ZnBiAg<sub>2</sub>F<sub>8</sub> (space group P2/m, #10) by r2SCAN -> elastic tensor component C<sub>46</sub> 2.6 GPa
KCo2PdCl8 (space group P-1) by HSE06 -> maximum absolute site-projected moment within Co spheres 2.55 μ_B, maximum absolute site-projected moment within Pd spheres 0.53 μ_B
CuGdO<sub>3</sub> (space group Pnma, #62) by r2SCAN -> elastic tensor component C<sub>44</sub> 83.9 GPa, elastic tensor component C<sub>55</sub> 59.6 GPa, elastic tensor component C<sub>66</sub> 73.0 GPa
Nb6VGa (space group Pm-3) by r2SCAN -> reflectance at 450 nm 59 %, reflectance at 550 nm 64 %, reflectance at 633 nm 63 %, reflectance at 650 nm 64 %
Cs2PaF7 (space group C2/c), holes by r²SCAN + spin-orbit coupling (remark: The holes are so heavy that they may hop rather than move in bands, which the calculation assumes) -> Seebeck coefficient (1e+18 cm⁻³ doping, 600 K) 792 μV K⁻¹, Seebeck coefficient (1e+19 cm⁻³ doping, 600 K) 593 μV K⁻¹, Seebeck coefficient (1e+20 cm⁻³ doping, 600 K) 394 μV K⁻¹, Seebeck coefficient (1e+21 cm⁻³ doping, 600 K) 193 μV K⁻¹
CuFeGe<sub>4</sub> (space group I4/mcm, #140) by r2SCAN -> Fe 3d PDOS per atom integrated over occupied states 7.0, centre of gravity of the occupied Fe 3d states with respect to the Fermi energy -2.05 eV, Cu 3d PDOS per atom integrated over occupied states 9.7, centre of gravity of the occupied Cu 3d states with respect to the Fermi energy -3.57 eV, Ge 4s PDOS per atom integrated over occupied states 1.5, centre of gravity of the occupied Ge 4s states with respect to the Fermi energy -8.45 eV
Mo<sub>6</sub>Na<sub>2</sub>Se<sub>3</sub>S<sub>3</sub> (space group P31m, #157) by r²SCAN+rVV10 -> density 5.48 g/cc, E<sub>compound</sub> − E<sub>competing</sub> phases 32 meV atom⁻¹, cohesive energy 4.74 eV atom⁻¹, total density of states (TDOS) at E<sub>F</sub> 0.01 per eV per atom
Sn<sub>2</sub>CuSb (space group R3m, #160) by PBEsol (remark: without LO-TO splitting) -> highest-frequency Γ mode without LO–TO splitting 168 cm⁻¹
VNbO<sub>5</sub> (space group P4/nmm, #129) by PET-MAD-S 1.6 (machine-learned potential) -> compression modulus 75 GPa
IrPt<sub>2</sub>O<sub>6</sub> (space group C2/m, #12) by r2SCAN -> mean atomic spin moment of iridium including its induced spin density 0.59 μ_B
Ga<sub>5</sub>La<sub>3</sub>SiO<sub>14</sub> (space group P3, #143) by r2SCAN -> elastic tensor component C<sub>15</sub> -5.7 GPa
Ir2PdPtO8 (space group Immm) by r2SCAN -> Pt–neighbour distance averaged over the 6 closest atoms 1.997 Å
ZnAg<sub>2</sub>SiS<sub>2</sub>Se<sub>2</sub> (space group Fmm2, #42) by LDA -> hole effective mass m<sub>h</sub>* harmonically averaged over directions 0.653 m_e
Ga<sub>4</sub>Sr<sub>2</sub>Ba (space group Immm, #71) by r2SCAN -> NN Ga–Ga separation 2.55 Å, Sr–Ga nearest-neighbor distance 3.35 Å, Ba–Ga nearest-neighbor distance 3.57 Å
Cd<sub>2</sub>Ca<sub>2</sub>Sr<sub>2</sub>As<sub>2</sub>SbP (space group Cm, #8) by WC -> computed band-gap energy 0.50 eV
C<sub>2</sub>H<sub>5</sub>KN<sub>3</sub>O<sub>4</sub>PS (space group P-1, #2) by r²SCAN+rVV10 -> elastic tensor component C<sub>11</sub> 31.0 GPa, elastic tensor component C<sub>12</sub> 18.4 GPa, elastic tensor component C<sub>13</sub> 13.7 GPa, elastic tensor component C<sub>22</sub> 33.7 GPa, elastic tensor component C<sub>23</sub> 14.6 GPa, elastic tensor component C<sub>33</sub> 31.3 GPa
AgPt<sub>2</sub>Fe (space group P4/mmm, #123) by r2SCAN -> Fe spin moment magnitude (with SOC) 3.40 μ_B
Li3Co3FeO8 (space group C2/m) by r²SCAN+U -> E<sub>f</sub> -1.58 eV atom⁻¹
InGaZnO4 (space group R3m), Pb substituting for In, 1 in 4 by HSE06 (remark: doubtful: differences from other cells or methods may come from unequal k-meshes, smearings or other settings) -> computed largest eigenvalue gap in the neighborhood of the Fermi level 1.374 eV [observed: undoped InGaZnO4 (R-3m): band gap 3.5 eV (single crystal)]
ZnSiO<sub>3</sub> ilmenite by HSE06 -> computed band-gap energy 5.96 eV
Re<sub>3</sub>B (space group Cmcm, #63) by B3LYP -> length of lattice vector a 2.908 Å, b 9.384 Å, lattice parameter c 7.399 Å [observed: a = 2.89, b = 9.313, c = 7.258 Å (diffraction, on the paper's own axes)]
epsilon1-Cu3Ge (space group Pmmn), (100) surface by r2SCAN -> electron work function 4.83 eV [observed: Cu3Ge (Pmmn): work function 4.47 eV (epitaxial film on sapphire, average value, Kelvin probe force microscopy)]
Nb2W (space group I4/mmm) by HSE06 -> volume 17.0 Å³/atom
GaCoTh (space group P-62m, #189) by PBEsol + spin-orbit coupling -> ρ<sub>a</sub>(300 K) 70 μΩ cm, c-axis resistivity at 300 K 34 μΩ cm
orthorhombic GeS2 (space group Fdd2) by r²SCAN+rVV10 -> pressure coefficient dω/dp of the highest optical phonon 6.5 cm-1/GPa, −d ln ω<sub>max</sub>/d ln V 0.30, lowest Grüneisen parameter among modes from 50 cm-1 upward -0.2, volumetric elastic modulus 20 GPa [observed: GeS2 (amorphous): bulk modulus 13.5 GPa]
Rh<sub>5</sub>Fe<sub>2</sub>V (space group Pbam, #55) by r2SCAN -> computed band-gap energy 0.00 eV
GaIrBa (space group P6<sub>3</sub>/mmc, #194) by r2SCAN -> N(E<sub>F</sub>) 0.37 per eV per atom
BiSr<sub>2</sub>LiS<sub>4</sub> (space group Imma, #74) by r2SCAN -> volume 24.7 Å³/atom
NiBa<sub>2</sub>Te<sub>4</sub>O<sub>10</sub>Cl<sub>2</sub> (space group P-1, #2), at 600 kelvin by r²SCAN+U -> median velocity of phonons carrying heat along the worst-conducting direction 1.3 km s⁻¹, median relaxation time τ of the heat carriers in the most thermally resistive direction 5.8 ps
L12 Pt<sub>3</sub>Cr (space group Pm-3m, #221) by AM05 -> density of states within about 0.2 eV of the Fermi energy 1.208 states/eV per atom, average Fermi velocity 3.223 10⁵ m/s, degree of spin polarisation around E<sub>F</sub> 56.98 %, maximum local spin moment 2.589 μ_B [observed: ordered moment 2.88 μB (for Cr, polarized neutron diffraction)]
Na4CaGe2Se6 (space group C2) by r²SCAN+rVV10 -> electric field gradient V<sub>zz</sub> at Ca -0.56 ×10²¹ V/m², electric field gradient asymmetry η at the calcium nucleus 0.63, unsigned quadrupole coupling constant (QCC) of Ca 0.556 MHz, max. NQR freq. (Ca) 0.114 MHz, electric field gradient V<sub>zz</sub> at Ge -5.37 ×10²¹ V/m², electric field gradient asymmetry η at the germanium nucleus 0.16
m-ZrO<sub>2</sub>, aluminum substituting for zirconium (Al<sub>Zr</sub>), in the growth regime where the defect forms most readily by r²SCAN with HSE06 band edges (remark: further charges may be stable) -> E<sub>f</sub>(q = +2, E<sub>F</sub> = E<sub>VBM</sub>) 1.35 eV, E<sub>f</sub>(q = +1, E<sub>F</sub> = E<sub>VBM</sub>) 2.12 eV, E<sub>f</sub>(q = 0, E<sub>F</sub> = E<sub>VBM</sub>) 2.71 eV, E<sub>f</sub>(q = -1, E<sub>F</sub> = E<sub>VBM</sub>) 3.83 eV